First-principles data

r2SCAN gives Al1 Ga1 O3 (No. 155) a specific heat capacity at room temperature of 0.603 J g⁻¹ K⁻¹. LDA gives zirconium pentatelluride (ZrTe5) (No. 63) (+1.5% [001] uniaxial strain, lateral dimensions fixed) a ΔE vs. the undeformed cell of 1.604 meV per atom and a uniaxial stress (tension positive) of 0.989 GPa. r2SCAN gives ditantalum boride (Ta2B) (No. 140) an average imaginary part of the interband relative permittivity (800–2500 nm) of 28. PET-MAD-S 1.6 (machine-learned potential) predicts that Al7 Cu1 (No. 65) has a formation energy per atom of -0.03 eV atom⁻¹. r²SCAN+U gives the Cr1 F6 In3(11-20) surface (No. 148) (In-terminated, with In, 4 F, In and F beneath) a computed surface bandgap Eg of 1.51 eV. r2SCAN gives Ag3 Al2 Zn7 (No. 10) a bandwidth of hyperbolic dispersion of 0.00 eV and an average imaginary part of the interband relative permittivity (800–2500 nm) of 72. r2SCAN predicts that Ag3 Ge3 Sc2 (No. 59) has a mean atomic volume of 18.2 Å^3/atom. PET-OMat-S (machine-learned potential) predicts that chromium monophosphide (CrP) (No. 63) has a mean atomic volume of 11.9 Å^3/atom. Experiment gives CrP (Pnma) a volume of 12.47 Å³/atom (diffraction). r2SCAN gives Nb2 Ru3 Sn1 (No. 65) an intensity reflection coefficient at 450 nm of 58 %, an intensity reflection coefficient at 550 nm of 59 %, an intensity reflection coefficient at 633 nm of 58 % and an intensity reflection coefficient at 650 nm of 57 %. a dielectric-dependent hybrid + spin-orbit coupling gives the junction between β-Al0.25In0.25Ga1.5O3 and β-(Al0.125Ga0.875)2O3 on a (010) β-Ga2O3 substrate a CBO (β-(Al0.125Ga0.875)2O3 − β-Al0.25In0.25Ga1.5O3) of 0.233 eV, a computed bandgap of β-Al0.25In0.25Ga1.5O3 of 5.016 eV and a computed bandgap of β-(Al0.125Ga0.875)2O3 of 5.240 eV. r²SCAN + spin-orbit coupling gives C28H38Br2Cu2N2P2PtS2 (No. 2) a SOC-corrected r2SCAN band gap of 2.51 eV. r2SCAN predicts that a neutral O vacancy (site 1 of 2) in CsRbLa2O4 (P-6m2) (32-atom cell, from the pure elements) has a formation energy E_f of 6.74 eV. r2SCAN gives Co6Ga5Ge (Cmmm) a modulus of elasticity in shear of 86.9 GPa, a Young's modulus of elasticity of 226 GPa, a Poisson's ratio σ of 0.30, a density of 9.17 g cm⁻³, an inverse volume compressibility of 186 GPa and a universal anisotropy factor AU of 0.37. r2SCAN gives the C1 O5 Sc5(101) surface (No. 12) a surface formation energy of 1.22 J/m². OFR2 predicts that Hg1 Pb1 Te2 (No. 12) (C2/m-type ordering) (remark: doubtful: it includes the strain energy of another functional's geometry) has a formation energy per atom of -0.23 eV atom⁻¹. r²SCAN+rVV10 gives Au1 Se4 Te1 (No. 12) an electronic DOS at the Fermi energy of 0.41 per eV per atom. r2SCAN predicts that Ag6 Cd1 F12 (No. 148) has a worst-axis ρ0λ of 158 ×10⁻¹⁶ Ω m² and a charge-current spin polarization Pj of -100 %. r²SCAN+rVV10 and r²SCAN predicts that Cs3 I6 La1 (No. 84) has a frequency ω of the strongest infrared-active mode of 136 cm⁻¹, an intensity of the strongest IR band of 267 km/mol, a combined IR intensity of all vibrational modes of 659 km/mol and a wavenumber of the highest-lying longitudinal polar phonon of 156 cm⁻¹. r2SCAN gives Ca3 O8 Ta2 (No. 64) (for T = 600 K) a percentage ratio of third-order to harmonic forces under classical thermal sampling of 22, a percent 4-phonon contribution to τ⁻¹ of heat-carrying phonons of 9 and a percent of lattice heat conduction due to interband phonon tunneling of 23. r²SCAN + spin-orbit coupling gives electrons in β-K2Te2 (P63/mmc) (remark: The undoped crystal's own electrons and holes change the coefficient by 10 μV/K or more up to 10¹⁸ per cm³ at 900 K, and the second set's often at heavier doping and lower temperature too. Those values hang on the gap, and on giving electrons and holes the same relaxation time. r2SCAN usually makes a gap too narrow. HSE06 gives these bands a gap of 1.19 eV) a S at carrier concentration 1e+18 cm⁻³ and T = 600 K of -488 μV/K, a S at carrier concentration 1e+19 cm⁻³ and T = 600 K of -294 μV/K and a S at carrier concentration 1e+20 cm⁻³ and T = 600 K of -127 μV/K. r2SCAN gives Ir2 Mg1 Nb1 (No. 139) an electric field gradient Vzz at Mg of 0.13 ×10²¹ V/m², a Mg quadrupolar asymmetry parameter ηQ of 0.00, an absolute value of eQV_zz/h at the magnesium nucleus of 0.625 MHz, a highest Mg NQR frequency of 0.188 MHz, an electric field gradient Vzz at Nb of -0.89 ×10²¹ V/m² and a Nb quadrupolar asymmetry parameter ηQ of 0.00. HSE06 predicts that a vacant O site (Va_O) in Br1 Mo1 Nd1 O4 (No. 2) (Wyckoff position 2i (0.18, 0.51, 0.46)) (remark: 4f levels left out) has a (2+/+) double donor level above the valence band of 1.33 eV and a (2+/+) double donor level below the conduction band of 1.74 eV. r2SCAN predicts that O4 Sb1 Yb1 (No. 2) has a saturation magnetization of 0.16 T. r2SCAN gives Ba2Pd2Al (Fdd2) (remark: metallic, and in good metals electrons carry most of the heat) a Pugh ratio (K/G) of 3.04, a longitudinal elastic wave velocity (vl) of 3.13 km/s, a vt of 1.50 km/s, a Debye velocity of 1.68 km/s, a Debye temperature (ΘD) of 166 K and a κ_min of 0.38 W/m·K. r²SCAN+rVV10 gives As1 La3 N1 (No. 12) a modulus of elasticity in shear of 25.7 GPa, a Young's modulus of elasticity of 66.3 GPa, a Poisson's ratio σ of 0.29, a density of 6.04 g cm⁻³, an inverse volume compressibility of 51.5 GPa and a universal anisotropy factor AU of 0.44. r²SCAN+U shifted to the HSE06 gap gives Ra3Fe2CmO9 (P-3m1) a computed optical absorption onset relative to Eg of 0.29 eV, a direct absorption onset at α = 10 μm⁻¹ of 1.54 eV, an α_dir(589 nm) of 27 per μm and a maximum theoretical PV efficiency for a 0.5-micrometer-thick absorber (direct absorption only) of 25.6 %. r2SCAN predicts that a neutral vacant Fe site (Va_Fe) in Fe1 S6 Ti3 (No. 163) (cell size N_atoms = 40) has a mean density of states in a window of roughly ±0.4 eV centred on EF of 0.428 states/eV per atom, a degree of spin polarisation around EF of -32.52 %, a total magnetic moment per cell of 11.73 μ_B and a highest spin moment of any atom of 3.466 μ_B. r2SCAN gives Sn1 Y2 Zn3 (No. 25) a formation energy per atom of -0.53 eV atom⁻¹. r2SCAN predicts that the As2 Ga4 In1 Sb3(100) surface (No. 119) (6.4 Å thick film) has a surface formation energy of 0.58 J/m². LDA predicts that Cr1 N1 Ru2 Zn1 (No. 123) has a net magnetic moment μ of 0.39 Bohr magnetons per atom. TM predicts that Cs1 Gd1 S2 (No. 194) has a highest spin moment of any atom of 6.755 μ_B. HSE06 predicts that Al2 Cu2 S1 Te3 (No. 5) has a computed band gap of 2.06 eV.